Task: estimate the HSE06 result for RbAc2CuTeSe3 (R3m, #160).
Answer: calculated Eg^dir 2.47 eV

Task: estimate the HSE06 result for VO2F (Cc).
Answer: calculated Eg^dir 2.99 eV

Q: What does HSE06 give for KBF4 (R3m)?
A: The calculated Eg^dir is 10.52 eV.

Task: estimate the r2SCAN+U result for Na2Lu2FeO5 (P1).
Answer: calculated Eg^dir 1.42 eV

Task: estimate the r²SCAN result for Cu2Cd3Ni2O8 (C2/m, #12).
Answer: calculated Eg^dir 0.79 eV

Task: estimate the HSE06 result for PbYCuS3 (Cmcm, #63).
Answer: calculated Eg^dir 2.61 eV, theoretical density 5.81 g cm⁻³ and energy relative to competing phases -5 meV/atom
When PbYCuS3 (orthorhombic) is measured, the density is 5.818 g/cm³ (calculated from lattice parameters, X-ray diffraction).

Task: estimate the HSE06 result for 2H-CdI2.
Answer: calculated Eg^dir 3.63 eV
Measurements on CdI2 (P63mc) find a smallest direct gap of 3.8 eV (at an unstated temperature, by optical reflectivity, on a single crystal).

Q: What does HSE06 give for Zn2MoO4 (Imm2)?
A: The calculated Eg^dir is 1.58 eV.

Q: What does HSE06 give for CuBe2InTe4 (I-42m)?
A: The calculated Eg^dir is 2.05 eV.

Task: estimate the HSE06 result for Cs5BiSnTe3 (P1, #1).
Answer: calculated Eg^dir 1.09 eV and theoretical density 3.99 g cm⁻³

Q: What does HSE06 give for NaBiF4 (P4/mmm, #123)?
A: The calculated Eg^dir is 6.49 eV.

Q: What does HSE06 give for Rb2DyCuSe3 (P63/mmc, #194) (remark: 4f levels left out)?
A: The calculated Eg^dir is 1.79 eV.